elemental barium (space group Im3̄m)
functional: PBE
volume per atom: 64 Å3/atom
measured: volume = 63.44 Å³/atom (300 K, diffraction)

CuMnF4 (space group I4/mcm)
functional: r2SCAN+U
volume per atom: 11 Å3/atom

SnGe (space group F-43m)
functional: LDA
volume per atom: 27 Å3/atom

Re1 Rh1 (space group P4/mmm), +1% uniaxial deformation along [110]
functional: PBE
volume per atom: 14 Å3/atom

As3 Mn2 Ni3 (space group P6₃/mcm)
functional: r²SCAN
volume per atom: 15 Å3/atom

PbReO4Cl (space group Cm)
functional: r2SCAN+rVV10
volume per atom: 18 Å3/atom
measured: PbReO4Cl (Pmn21): volume = 17.10 Å³/atom (173 K, diffraction)

antifluorite disodium telluride
functional: LDA
volume per atom: 30 Å3/atom
measured: volume = 32.60 Å³/atom (diffraction)

K2SiTe3 (space group C2/m)
functional: r2SCAN+rVV10
volume per atom: 38 Å3/atom